Simulation summary

Q: What does r²SCAN give for CrLiO4Rb (space group P63, no. 173)?
A: The G is 16.3 GPa, the Young's modulus E is 42.0 GPa, the Poisson's coefficient ν is 0.29, the D_calc is 3.02 g/cc, the bulk modulus B is 32.1 GPa and the universal elastic anisotropy index is 0.44.

Task: estimate the BEEF-vdW result for BiCl6V (space group R-3, no. 148) (-1% uniaxial strain along [0001]).
Answer: maximum site-projected spin moment 1.857 μB, total energy per atom referenced to zero strain 0.365 meV per atom and axial stress under uniaxial loading (tensile positive) -0.383 GPa

Task: estimate the r²SCAN result for CuFe2Ir (space group Cmmm, no. 65).
Answer: EFG tensor eigenvalue Vzz for Fe -5.61 ×10²¹ V/m², Fe-site field-gradient asymmetry parameter 0.34, EFG tensor eigenvalue Vzz for Cu -4.12 ×10²¹ V/m², Cu-site field-gradient asymmetry parameter 0.20, size of the Cu NMR quadrupolar coupling CQ 21.9 MHz and highest Cu NQR frequency 11.0 MHz

Q: What does r²SCAN give for MgSnZr (space group P4/nmm, no. 129)?
A: The optical dielectric constant (real part, 633 nm) is 5.0 and the imaginary relative permittivity (2nk) at 633 nm is 22.

Task: estimate the r2SCAN+rVV10 result for BaBiPd2Sn (space group P21/m, no. 11).
Answer: density of electronic states at εF 0.41 per eV per atom

Q: What does HSE06 give for Zr2AgSe4 (space group I41/amd)?
A: The density of states within about 0.4 eV of the Fermi energy is 0.374 states/eV per atom.

Task: estimate the HSE06 result for HgNScZr2 (space group P4/mmm, no. 123).
Answer: K0 147 GPa

Q: What does HSE06 give for CoLaPb6 (space group P4/mmm, no. 123) (remark: without LO-TO splitting)?
A: The highest optical phonon frequency at Γ is 128 cm⁻¹.

Q: What does HSE06 give for Pr on Bi's site in Bi3In5S12 (space group C2/m) (site 4i at 0.32 0 0.77) (remark: 4f levels left out)?
A: The (2+/0) CTL above the VBM is 0.71 eV and the (2+/0) CTL below the CBM is 1.38 eV.

Task: estimate the r2SCAN+rVV10 and r2SCAN result for Au2In2SSe3 (space group C2, no. 5) (remark: signs depend on the cell's orientation).
Answer: piezoelectric constant d34 -14.4 pC/N and piezoelectric constant d36 4.0 pC/N

Q: What does r²SCAN give for Y2MgZn3Ga4 (space group P-4m2)?
A: The Ga 4p PDOS per atom integrated over occupied states is 2.9 and the DOS-weighted average of E − EF over occupied Ga 4p states is -2.84 eV.

Task: estimate the r²SCAN result for Al2CoFeHf2Ir2 (space group P-4m2, no. 115).
Answer: N(EF) including spin-orbit coupling 0.13 per eV per atom and cohesive energy with SOC 5.95 eV/atom

Task: estimate the r²SCAN result for FeMnZr (space group Imma, no. 74).
Answer: average interband ε₂ between 800 and 2500 nm 39

Task: estimate the MACE-MPA-0 (machine-learned potential) result for Rh2CoAl4 (space group R-3m).
Answer: K0 154 GPa

Task: estimate the sX-LDA result for Zn4Cd6SeSTe8 (space group P1) (+1% biaxial strain in the (001) plane, other dimensions held).
Answer: calculated band-gap energy 1.26 eV

Task: estimate the r²SCAN result for BaAu2GaGe (space group I-4m2) (-1.5% biaxial strain in the (110) plane).
Answer: wavenumber of the lowest-lying optical phonon at the Brillouin zone centre (negative if imaginary) 55.79 cm⁻¹

Q: What does HSE06 give for V vacancy in CaBi6V4O20 (space group P-1) (site 2i at 0.06 0.27 0.76)?
A: The (-/2-) CTL above the VBM is 1.82 eV, the (-/2-) CTL below the CBM is 2.16 eV, the (2-/5-) CTL above the VBM is 1.92 eV and the (2-/5-) CTL below the CBM is 2.06 eV.

Task: estimate the PBEsol result for a neutral hydrogen vacancy defect in dimagnesium iron hexahydride (Mg2FeH6) (space group Fm-3m, no. 225) (36-atom cell, from the pure elements).
Answer: E_f 1.49 eV

Task: estimate the optB88-vdW result for BC2Ca3Ge3La6 (space group C2/m, no. 12) (remark: doubtful: it includes the strain energy of another functional's geometry).
Answer: E_f -0.39 eV/atom

Task: estimate the r2SCAN+rVV10 shifted to the HSE06 gap result for Cl4I3Nb3Se (space group P3m1, no. 156).
Answer: long-wavelength index of refraction 2.75, electronic part of the relative permittivity (εel) 7.56, RI at 589 nm 2.91, static electronic birefringence 0.531, birefringence Δn at 589 nm 0.283 and threshold energy for direct absorption of 1 per micrometer 1.65 eV

Task: estimate the r²SCAN result for Ba4F6O (space group P42/nmc, no. 137).
Answer: frequency of the highest polar LO mode 401 cm⁻¹

Task: estimate the HSE06 result for ordered Mg0.75Cd0.25Sb2 (space group C222, no. 21).
Answer: calculated band-gap energy 1.31 eV

Task: estimate the LDA result for IrO2 (space group P42/mnm).
Answer: volume per atom 10.4 Å^3/atom
Measurements on it find a volume of 10.68 Å³/atom (diffraction).

Task: estimate the HSE06 result for Tl2InPu3O12 (space group C2).
Answer: calculated direct gap Eg^dir 2.11 eV

Q: What does r2SCAN with HSE06 band edges give for hydrogen at an interstitial site in arsenopyrite-type rhodium diphosphide (remark: further charges may be stable)?
A: The zero-phonon line for hole capture in charge state -1 is 0.55 eV, the lattice relaxation energy for hole capture by the -1 charge state is 0.22 eV, the mean phonon energy ħω for hole capture at q = -1 is 52 meV, the lower-bound estimate of the Huang–Rhys parameter S for hole trapping in charge state -1 is 4.1, the ΔEb (classical, nonradiative hole capture, q = -1) is 0.13 eV and the PL band maximum ħω_max for radiative capture of a VBM hole in charge state -1 is 0.34 eV.

Q: What does PBEsol give for CsTiO6Cl (space group P312) (+1.2% biaxial strain in the (0001) plane) (remark: doubtful)?
A: The low-frequency dielectric constant is 16.4.

Q: What does HSE06 give for cadmium metasilicate (CdSiO3) (space group P21/c, no. 14)?
A: The calculated direct gap Eg^dir is 4.47 eV.
In the lab, it shows a band gap of 5.1 eV (powder, 10 K, synchrotron UV-VUV luminescence excitation edge).

Task: estimate the r2SCAN+rVV10 result for the (010) facet of orthorhombic silicon(IV) sulfide (top layer S, then Si, from the bulk band edges).
Answer: surface IP 6.42 eV

Q: What does r²SCAN give for GePdRh (space group Pnma, no. 62)?
A: The ρλ along the worst axis is 28.7 ×10⁻¹⁶ Ω m².

Q: What does optB88-vdW give for AuPd2Zn3 (space group P4/mmm, no. 123)?
A: The density of states within about 0.2 eV of the Fermi energy is 0.278 states/eV per atom.

Q: What does r2SCANh give for YInO3 (space group P63cm)?
A: The net spin moment is 0.00 Bohr magnetons per atom.

Task: estimate the r2SCAN with HSE06 band edges result for Al on Mg's site in Cu2MgSiS4 (space group Pmn21).
Answer: number of unpaired electrons in the +1 charge state 0.00, number of unpaired electrons in the 0 charge state 1, number of unpaired electrons in the -1 charge state 0.00 and number of unpaired electrons in the -3 charge state 0.00